compound & symmetry & system & experiment & theory & remark & result \\
\hline
BiTiNbO6 & No. 1 & - & - & r2SCAN meta-GGA & - & formation energy -2.63 eV per atom \\
ZnAs2O4 & P21/c & Zn on As's site, site 4e at 0.01 0.73 0.09, in the growth that favours it most & - & r2SCAN+rVV10 with HSE06 band edges & further charges may be stable & formation energy with Fermi level in mid gap 1.58 eV \\
Nb2O5 & No. 1 & Ti on the Nb site, site at 0.94 0.35 0.53, multiplicity 1, Wyckoff letter a & - & r2SCAN with HSE06 band edges & - & unpaired electrons (charge +1) 0.00; unpaired electrons (charge 0) 1; unpaired electrons (charge -1) 0.00 \\
PdAg & Pmmn & - & - & r2SCAN meta-GGA & - & lattice constant a 2.824 Å; lattice constant b 4.021 Å; lattice constant c 5.633 Å; density 11.12 g/cm³; mean distance to the nearest neighbour 2.775 Å \\
Ba4Pt2Br & No. 166 & - & - & r2SCAN+rVV10 & - & unscreened plasma energy of free electrons 2.38 eV; least unscreened plasma energy over polarisations 1.11 eV; lowest plasmon 5.24 eV; plasmonic quality −ε1/ε2 at 633 nm 0.23; sunlight absorbed by an opaque piece 62 %; daylight through a 10 nm film 74 % \\
Hf8C5N3 & R-3m & (0001) surface, ending in half a plane of Hf over 4 C and, on the other side, ending in half a plane of Hf over CN3 & - & r2SCAN meta-GGA & - & mean surface energy 3.86 J/m²; mean tensile surface stress averaged over directions -0.2 N/m \\
NdEuCuS3 & No. 62 & - & - & r2SCAN meta-GGA & - & electron effective mass 1.20 electron masses \\
Pd4AuSn & No. 12 & (1 1 0) slab, 7.1 Å thin film & - & DFT (PBEsol) & - & surface energy 1.66 J/m² \\
Ru2Rh4Pt3 & No. 12 & - & - & r2SCAN meta-GGA & - & resistivity times mean free path along worst axis 8.89 ×10⁻¹⁶ Ω m² \\
I4/mmm Ca2ZnN2(001) on Pnma SrZrO3(101) & - & - & - & r2SCAN+rVV10 & - & work of separation 1.52 J/m²; shortest distance across 2.19 Å; interface dipole -2.27 eV \\
Al2S3 & No. 12 & - & - & r2SCAN meta-GGA & - & lowest optical phonon at the zone centre (negative if imaginary) 83.54 cm⁻¹; mean lattice thermal conductivity at 300 K 2.071 W/(m K); mean lattice thermal conductivity at 300 K with a single isotope of each element 2.073 W/(m K) \\
eringaite (Ca3Sc2Si3O12) & - & - & - & r2SCAN meta-GGA & - & bulk modulus 144 GPa \\
AgTe2S & No. 8 & - & - & r2SCAN+rVV10 & - & unscreened plasma energy of free electrons 3.13 eV; least unscreened plasma energy over polarisations 1.36 eV; lowest plasmon 4.23 eV; width of clear window above plasmon 0.00 eV; sunlight absorbed by an opaque piece 43 % \\
ZrSeS/MoSeTe van der Waals heterostructure & - & - & - & r2SCAN+rVV10 & unreliable, as it has next to no gap & binding energy 15.7 meV/Å²; spacing 3.61 Å; interface dipole 0.212 eV \\
AuCu2Ag & No. 123 & - & - & r2SCAN meta-GGA & - & elastic constant C13 133.7 GPa; elastic constant C33 152.9 GPa; elastic constant C44 68.61 GPa; Poisson's ratio (Hill average) 0.378; longitudinal speed of sound in a polycrystal 3.955 km/s; transverse speed of sound in a polycrystal 1.754 km/s \\
Pb2Hg4O(NO3)6 & Fd-3m & - & - & r2SCAN meta-GGA & - & electron density of states mass 0.51 m_e; effective density of conduction states at 300 K 9.2e+18 per cm³; distance to the next conduction band 1.47 eV; distance to the next valence band 0.00 eV \\
TiPt8 & No. 139 & - & volume 14.96 Å³/atom (diffraction) & EAM (force field) & - & volume 15.2 Å³ per atom \\
RbMnO4 & No. 62 & - & - & r2SCAN meta-GGA & - & strongest infrared line 964 cm-1; strongest infrared line's intensity 460 km/mol; total infrared intensity 1422 km/mol; highest polar longitudinal frequency 1027 cm-1 \\
Hf3Mn2Ga4 & No. 12 & - & - & r2SCAN meta-GGA & - & states at Fermi level with spin-orbit coupling 0.45 per eV per atom \\
Ca2MnHfO6 & No. 14 & - & - & r2SCAN+U & - & mean Bader charge (Ca) 1.60 e; mean Bader charge (Mn) 2.05 e; mean Bader charge (Hf) 2.65 e; mean Bader charge (O) -1.32 e \\
Hf2N2S & No. 71 & -3.6% [010] uniaxial strain & - & sX-LDA & - & theoretical smallest direct gap 2.821 eV \\
cubic CdTe & - & missing Cd atom neighboring Ag on the Cd site & - & HSE06 hybrid DFT & Ag_Cd–v_Cd(-3) is lower with its parts further apart; Ag_Cd–v_Cd can rearrange into a lower defect; shallow levels aren't counted & lowest stable charge -3 e \\
Ag3BiSe4 & No. 121 & - & - & DFT (PBEsol) & - & volume 27.3 Å³ per atom \\
La2TiPd3Sb4 & P-4m2 & - & - & r2SCAN meta-GGA & - & plasma frequency 2.79 eV; rms Fermi velocity 4.32 ×10⁵ m/s; resistivity times mean free path 36.1 ×10⁻¹⁶ Ω m²; lowest plasma frequency 0.96 eV; highest plasma frequency 3.34 eV; resistivity times mean free path along best axis 26.6 ×10⁻¹⁶ Ω m² \\